First-principles data

At the r²SCAN+rVV10 level, Mg4TeSe2S [P-4m2] (300 K) shows a lattice thermal conductivity of 9.7 W/(m K), an isotopically pure lattice thermal conductivity of 10 W/(m K), a lattice thermal conductivity in 100 nm grains of 5.3 W/(m K), a lattice thermal diffusivity of 6.8 mm²/s, an isochoric heat capacity of 1.42 MJ/(m³ K) and a heat capacity weighted anharmonic linewidth percent of frequency of 0.82. According to r²SCAN+rVV10, ZrSe3 [P21/m] (at 300 K) has a lattice thermal conductivity of 4.4 W/(m K), an isotopically pure lattice thermal conductivity of 4.4 W/(m K), a lattice thermal conductivity in 100 nm grains of 2.9 W/(m K), a lattice thermal diffusivity of 2.7 mm²/s, an isochoric heat capacity of 1.63 MJ/(m³ K) and a heat capacity weighted anharmonic linewidth percent of frequency of 2.2. Measurements on ZrSe3 (P21/m) find a thermal conductivity of 5.4 W/(m K) (polycrystal, 82% dense, 300 K, PPMS).